AgGaSiSe4 [I-4], Ga vacancy, in the growth that favours it most / r2SCAN+rVV10 with HSE06 band edges (remark: further charges may be stable) / formation energy with Fermi level at valence band top (charge +3): 1.78 eV / formation energy with Fermi level at valence band top (charge +2): 1.64 eV / formation energy with Fermi level at valence band top (charge +1): 1.90 eV / formation energy with Fermi level at valence band top (charge 0): 2.36 eV / formation energy with Fermi level at valence band top (charge -1): 2.71 eV / formation energy with Fermi level at valence band top (charge -2): 4.03 eV
BaCaZr2O6 [P4/mmm] / r2SCAN + SOC / valence spin splitting: 0.00 meV / valence spin splitting coefficient α: 0.00 eV Å / conduction split off energy: 0.076 eV / conduction spin splitting: 0.00 meV / conduction spin splitting coefficient α: 0.00 eV Å
Cu2CrSiS4 [I-42m] / DFT-HSE06 / computed least direct gap: 1.68 eV
carbon dioxide phase III, pressure: 6 GPa / LMBJ / hole mass (harmonic mean over directions): 3.073 m_e
ordered MnAs₀.₅P₀.₅ [P6̄m2, #187] / DFT-r2SCAN / bulk modulus: 74 GPa
C15H11NO4 [P-1] / r2SCAN+rVV10 / energy above hull: 184 meV/atom / cohesive energy: 5.36 eV/atom / density: 1.56 g/cm³
cubic Au(111) deposited on hexagonal BaAl₂O₄(0001) / r2SCAN+rVV10 (remark: this method failed a lab check: work of separation) / work of separation: 1.00 J/m²
CsPb₂PuBr₈ [P2/m, #10] / r2SCAN+rVV10 shifted to the HSE06 gap / refractive index at long wavelengths: 1.83 / electronic permittivity: 3.36 / refractive index at 589 nm: 1.87 / birefringence at long wavelengths: 0.069 / birefringence at 589 nm: 0.076 / Abbe number: 32
AgBiO₂ [P2₁/m, #11] / r2SCAN+rVV10 and r2SCAN / electron Frohlich coupling: 1.51 / electron polaron binding: 62 meV / electron polaron mass: 0.61 m_e / hole Frohlich coupling: 2.64 / hole polaron binding: 111 meV / hole polaron mass: 2.4 m_e
Sr₂Cr₃O₈ [P1̄, #2], T = 600 K / r2SCAN+U / lattice thermal conductivity (a): 4.3 W/(m K) / lattice thermal conductivity (b): 3.7 W/(m K) / lattice thermal conductivity (c): 3.5 W/(m K)
AgBiW2O8 [I-4] / DFT-r2SCAN / largest longitudinal e: 0.17 C/m² / largest longitudinal d: 6.4 pC/N / largest shear d: 26.5 pC/N / size of hydrostatic d: 0.0 pC/N / largest longitudinal g: 17.8 mV m/N / largest thickness coupling k2: 0.1 %
junction between SrHfO₃ and BiSc₀.₂₅Lu₀.₇₅O₃ on BiSc₀.₂₅Lu₀.₇₅O₃(001) / a dielectric-dependent hybrid + SOC (remark: this method failed a lab check: barrier for electrons) / electron barrier from the first layer into the second: -1.63 eV
CaAg₁₂ [I4/mmm, #139] / DFT-r2SCAN / width of hyperbolic range: 0.00 eV / mean interband ε2 from 800 to 2500 nm: 33
Ag₄Au₃In [C2/m, #12] / DFT-r2SCAN / formation energy: -0.07 eV/atom
PtTi [R3̄m, #166] / EAM (force field) / volume: 16.0 Å³/atom; vs experimental value: PtTi (Pm-3m): volume = 16.26 Å³/atom (diffraction)
Zr3Pd4Sb4 [Pm] / DFT-r2SCAN / electrons per atom (filled shells, Zr 4d): 3.1 / band centre from the Fermi level (filled shells, Zr 4d): -2.51 eV / electrons per atom (filled shells, Pd 4d): 9.3 / band centre from the Fermi level (filled shells, Pd 4d): -3.64 eV / electrons per atom (filled shells, Sb 5s): 1.5 / band centre from the Fermi level (filled shells, Sb 5s): -10.27 eV